Compound; Symmetry; System; Method; Remark; Result; measured
TaLi3O4; P2/c, monoclinic; at T = 300 K; r2SCAN; -; "median free path (heat carriers) 27 nm; median speed (heat carriers) 3.4 km/s; median lifetime (heat carriers) 6.9 ps"; -
ZnSb4(NH3)6S7; P-1; -; HSE06; -; "calculated least direct gap 2.62 eV; calculated band gap with spin-orbit coupling 2.47 eV; calculated least direct gap with spin-orbit coupling 2.57 eV"; -
hexagonal BN; -; Mn substituting for B, at the defect's most favorable μ limit; r2SCAN+rVV10 with HSE06 band edges; -; formation energy with Fermi level in mid gap 3.88 eV; -
ordered NiSn0.875Ge0.125B2O6; R-3, rhombohedral; -; r2SCAN+U; -; "shear modulus 94 GPa; Young's modulus 239 GPa"; -
Ga5IrTi6; Immm, orthorhombic; -; r2SCAN; metallic, and in good metals electrons carry most of the heat; "bulk over shear modulus 1.94; longitudinal sound speed 5.52 km/s; transverse sound speed 3.05 km/s; mean sound speed 3.40 km/s; Debye temperature 407 K; minimum lattice thermal conductivity 1.0 W/(m K)"; -
LiTlBaCl4; P21/m; -; r2SCAN+rVV10; -; calculated least direct gap with spin-orbit coupling 4.67 eV; -
IrNiCuAl3; P4mm; -; vdW-DF2; without LO-TO splitting; highest zone-center phonon 352 cm⁻¹; -
zirconium nitride (100) deposited on barium carbonate (001); -; -; r2SCAN+rVV10; this method failed a lab check: work of separation; work of separation 0.626 J/m²; -
AuPtBaSb2; P2_1/m, monoclinic; -; r2SCAN+rVV10; -; "electrons per atom (filled shells, Ba 5p) 6.0; band centre from the Fermi level (filled shells, Ba 5p) -13.67 eV; electrons per atom (filled shells, Pt 5d) 9.2; band centre from the Fermi level (filled shells, Pt 5d) -3.25 eV; electrons per atom (filled shells, Au 5d) 9.7; band centre from the Fermi level (filled shells, Au 5d) -5.08 eV"; -
RuFe2Cr; I-4m2, tetragonal; -; PBEsol; doubtful; formation energy 0.1 eV per atom; -
AgCu2La6; Immm, orthorhombic; -; r2SCAN; -; "plasma frequency 1.83 eV; rms Fermi velocity 1.84 ×10⁵ m/s; resistivity times mean free path 29.8 ×10⁻¹⁶ Ω m²; lowest plasma frequency 1.71 eV; highest plasma frequency 2.04 eV; resistivity times mean free path along best axis 24.2 ×10⁻¹⁶ Ω m²"; -
Bi2GeS4; R-3m, rhombohedral; -; r2SCAN + SOC; The undoped crystal's own electrons and holes change the coefficient by 10 μV/K or more up to 10¹⁸ per cm³ at 600 K and up to 10¹⁹ at 900 K, and the second set's often at heavier doping and lower temperature too. Those values hang on the gap, and on giving electrons and holes the same relaxation time. r2SCAN usually makes a gap too narrow. HSE06 gives these bands a gap of 0.73 eV; "undoped conductivity over relaxation time (300 K) 0.00016 ×10¹⁸ per Ω m s; undoped conductivity over relaxation time (600 K) 0.059 ×10¹⁸ per Ω m s; undoped conductivity over relaxation time (900 K) 0.53 ×10¹⁸ per Ω m s"; -
Al2Ge2O7; C2/c; -; r2SCAN; -; "energy above hull 28 meV/atom; cohesive energy 5.64 eV/atom; density 4.10 g/cm³"; -
Au3Zn2In2; C2/m; -; r2SCAN; -; "states at the Fermi level per eV per atom of its element (Au 5d) 0.074; states at the Fermi level per eV per atom of its element (Zn 3d) 0.006; states at the Fermi level per eV per atom of its element (In 5s) 0.13; states at the Fermi level per eV per atom of its element (In 5p) 0.36"; -
Ba3MgFe2O9; P-3m1; neutral Ba vacancy (site 2 of 2), 30-atom cell; r2SCAN+rVV10; doubtful: the moment doesn't fit the electron count, so bands are partly filled on this k-mesh; calculated gap between filled and empty levels 0.000 eV; -
Sn2MgPbTe4; Cmmm, orthorhombic; -; r2SCAN; -; "density 6.465 g/cm³; mean distance to the nearest neighbour 3.095 Å; lattice constant a 8.954 Å; lattice constant b 12.62 Å; lattice constant c 4.454 Å; mean distance from the Te site to its 6 nearest neighbours 3.159 Å"; -
perovskite VCdO3; Pnma, orthorhombic; -; r2SCAN+U; -; electron effective mass 1.20 electron masses; -
ZnIrMgSc; F-43m, cubic; -; r2SCAN; -; "states at the Fermi level per eV per atom of its element (Sc 3d) 0.79; states at the Fermi level per eV per atom of its element (Ir 5d) 0.45; states at the Fermi level per eV per atom of its element (Zn 3d) 0.012"; -
Cs2GeTe4 (110) surface; Pnma, orthorhombic; -; r2SCAN; -; surface energy 0.2 J/m²; -
double perovskite NbInCa2O6; -; at T = 600 K; r2SCAN; -; "frequency below which heat is carried in 100 nm grains (50%) 79 cm-1; frequency below which heat is carried in 100 nm grains (90%) 278 cm-1"; -
RuSrNaO4; I4mm, tetragonal; -; r2SCAN; -; distance to the next valence band of its spin 0.00 eV; -
Nb4TaSe2S2; C2/m, monoclinic; -; r2SCAN; -; "mean Bader basin volume (Ta) 15.6 Å³; mean Bader basin volume (Nb) 14.6 Å³; mean Bader basin volume (Se) 23.9 Å³; mean Bader basin volume (S) 20.2 Å³"; -
pyrochlore Sc2Si2O7; -; Si vacancy; r2SCAN with HSE06 band edges; further charges may be stable; "zero phonon line (electron capture at charge 0) 3.23 eV; classical barrier to nonradiative capture (electron capture at charge 0) 0.00 eV"; -
GaNaAs; C2/m, monoclinic; (001)-plane biaxial strain: -2%; B3LYP; -; volume 24 Å³ per atom; -
amorphous Al68B17Ca15 oxide; -; -; r2SCAN; a learned potential made the glass; static dielectric constant 8.139; -
YbNaCs2Cl6; Fm-3m, cubic; -; r2SCAN+rVV10; -; band centre from the valence band top (filled shells, Cl 3p) -1.07 eV; -
C6H8Cl2F3N3; Cmcm; -; r2SCAN + SOC; -; "valence spin splitting 0.00 meV; valence spin splitting coefficient α 0.00 eV Å; conduction spin splitting 0.00 meV; conduction spin splitting coefficient α 0.00 eV Å"; -
Sn2BaS3; P2_1/m, monoclinic; -; r2SCAN+rVV10; -; "rms displacement at 298 K (Ba, a) 0.108 Å; rms displacement at 298 K (Ba, b) 0.106 Å; rms displacement at 298 K (Ba, c) 0.124 Å; rms displacement at 298 K (Sn, a) 0.111 Å; rms displacement at 298 K (Sn, b) 0.129 Å; rms displacement at 298 K (Sn, c) 0.119 Å"; -
C3H12CuN2O9S; P-1; -; r2SCAN+rVV10; -; volume 9 Å³ per atom; volume 9.24 Å³/atom (120 K, diffraction)
PbSeO3; P21/m; -; r2SCAN; -; "mean Bader basin volume (Pb) 21.5 Å³; mean Bader basin volume (Se) 14.0 Å³; mean Bader basin volume (O) 14.8 Å³"; -
Al4As2S3; Cc; -; HSE06; -; calculated band gap 2.8 eV; -
AuLaSrS3; Cmcm, orthorhombic; free holes; r2SCAN + SOC; -; "Seebeck coefficient at 600 K (doping 1e+18 per cm³) 683 μV/K; Seebeck coefficient at 600 K (doping 1e+19 per cm³) 486 μV/K; Seebeck coefficient at 600 K (doping 1e+20 per cm³) 296 μV/K; Seebeck coefficient at 600 K (doping 1e+21 per cm³) 141 μV/K"; -